Simulation summary

| compound | space group | system | theory | remark | mean atomic volume [Å³ per atom] | experimental value |
|---|---|---|---|---|---|---|
| cubic perovskite CsMgCl3 | Pm-3m | at 1 GPa | DFT-PBEsol | - | 25 | - |
| GdLi2Au3 | P4/mmm | - | SevenNet-l3i5 (machine-learned potential) | - | 19 | - |
| Zr₂Co₂Si | Cmmm, orthorhombic | - | DFT-r2SCAN | - | 16 | - |
| FePt₂Au | R3̄m, rhombohedral | - | DFT-r2SCAN | - | 15 | - |
| HfPd | Pnma, orthorhombic | - | DFT-r2SCAN | - | 18 | - |
| MnCoCuGa | F4̄3m, cubic | - | DFT-r2SCAN | - | 13 | - |
| CrB-type YGe | - | - | MACE-MPA-0 (machine-learned potential) | - | 23 | - |
| ZnSnAsP | I2₁2₁2₁, orthorhombic | - | r2SCAN+rVV10 | - | 24 | - |
| trigonal barium silicide | P3̄m1, trigonal | +0.8% axial strain in the [112̄0] direction | vdW-DF-C09 | - | 25 | unstrained BaSi2 (P-3m1): volume 25.20 Å³/atom (diffraction) |
| Ti2TeO6 | C2 | - | r2SCAN+rVV10 | - | 12 | - |
| Fe5Co2Ni | Cmm2 | +2% uniaxial strain along [100] | EAM (force field) | - | 12 | - |
| Zr6CoSe2 | P-62m | - | DFT-PBEsol | - | 19 | - |
| Hf3TaO | Pm-3m | +1.5% uniaxial strain along [110] | OFR2 | - | 17 | - |
| LuScS₂Cl₂ | Pmm2, orthorhombic | - | HSE06+D3 | - | 25 | - |
| beta-InSe | P63/mmc | - | PET-OMat-S+D3(BJ) (machine-learned potential) | - | 30 | - |
| Mn₄GeC₂As | P6̄m2, hexagonal | - | DFT-r2SCAN | doubtful | 11 | - |